First-principles data

Calculations on BaV2Sb2 (P4/mbm) with r2SCAN yield a volume of 26.5 Å^3/atom.

With r2SCAN, we obtain for intermetallic Ti8CoCu3 (P4/mmm) a volume of 15.0 Å^3/atom.

Calculations on strontium titanium hydride (SrTiH4) (R-3m) with vdW-DF3-opt2 yield a volume of 10.5 Å^3/atom.

With rigid-ion Morse (force field), we obtain for calcium zinc oxide (Ca2ZnO3) (P-3m1) a volume of 12.1 Å^3/atom.

With r2SCAN, we obtain for intermetallic La2Zn4Ga3Al (P-4m2) a volume of 19.5 Å^3/atom.

Calculations on intermetallic Zr4TaZn5 (P4/mmm) with r2SCAN yield a volume of 17.8 Å^3/atom.

With r2SCAN, we obtain for Ca6N3Br2F (P-3m1) a volume of 18.6 Å^3/atom.

Calculations on intermetallic HfCo4Al (F-43m) with r2SCAN yield a volume of 12.8 Å^3/atom.

With r2SCAN+rVV10, we obtain for zirconyl oxalate (Cccm) a volume of 14.5 Å^3/atom.

With r2SCAN+U, we obtain for barium tantalum tungsten oxide (Ba2TaWO6) (Fm-3m) a volume of 13.9 Å^3/atom.

With r2SCAN+U, we obtain for Cu3Mn3Te2O16 (Cm) a volume of 11.1 Å^3/atom.

With r2SCAN, we obtain for lithium cerium oxide (LiCeO2) (P4/mmm) a volume of 12.0 Å^3/atom.

With r2SCAN+rVV10, we obtain for Pt7Te (I4/mmm) a volume of 17.2 Å^3/atom.

Calculations on zinc mercury oxide (ZnHgO2) (R-3m) with PBEsol yield a volume of 13.3 Å^3/atom.

Calculations on rubidium thorium technetium nitride (RbThTcN4) (P21/m) with r2SCAN yield a volume of 19.9 Å^3/atom.

With r2SCAN, we obtain for intermetallic V3Cr3Mn2 (Pmmm) a volume of 13.0 Å^3/atom.

With r2SCAN, we obtain for Mo2RhB2 (Immm) a volume of 11.1 Å^3/atom.

Calculations on K3(CO3)2 (Pnnm) with r2SCAN yield a volume of 16.9 Å^3/atom.

With PBEsol, we obtain for CdZn3Se2Te2 (Pm) (-2.4% biaxial strain in the (010) plane) a volume of 25.8 Å^3/atom.

With PBEsol, we obtain for ZnNbVO6 (Cm) (+2% uniaxial strain along [100]) a volume of 11.6 Å^3/atom.

With r2SCAN, we obtain for Hf5ZrC2P2 (Amm2) (+1.5% biaxial strain in the (100) plane) a volume of 16.3 Å^3/atom.

With r2SCAN, we obtain for chalcopyrite CdGeAs2 (I-42d) (-0.75% biaxial strain in the (110) plane) a volume of 25.1 Å^3/atom.

With r2SCAN, we obtain for Sc6Se5S (C2/m) a volume of 20.1 Å^3/atom.

Calculations on Ag3NSeO3 (R3c) with HSE06 yield a volume of 15.7 Å^3/atom.

With r2SCAN+rVV10, we obtain for C13H8CuN7S (P21/m) a volume of 10.5 Å^3/atom.

With PBEsol, we obtain for hafnium germanide (Hf3Ge4) (Cmcm) a volume of 17.9 Å^3/atom.

Calculations on bismuth titanium niobium oxide (BiTiNbO6) (P1) with r2SCAN+rVV10 yield a volume of 13.3 Å^3/atom.

Calculations on dizinc stannate (P4122) with r2SCAN yield a volume of 11.6 Å^3/atom.

Experiment gives C5H2Cl2N4 (P212121) a volume of 13.51 Å³/atom (120 K, diffraction). Calculations on C5H2Cl2N4 (P212121) with r2SCAN+rVV10 yield a volume of 13.1 Å^3/atom.

Calculations on Cs4CrS4 (P42/nmc) with r2SCAN+rVV10 yield a volume of 35.5 Å^3/atom.

Calculations on AgSc3As2Te2 (P-4m2) with PET-MAD-S 1.6 (machine-learned potential) yield a volume of 28.6 Å^3/atom.

Calculations on a random alloy of In0.367Ga0.633N (P63mc) with r2SCAN yield a volume of 12.8 Å^3/atom.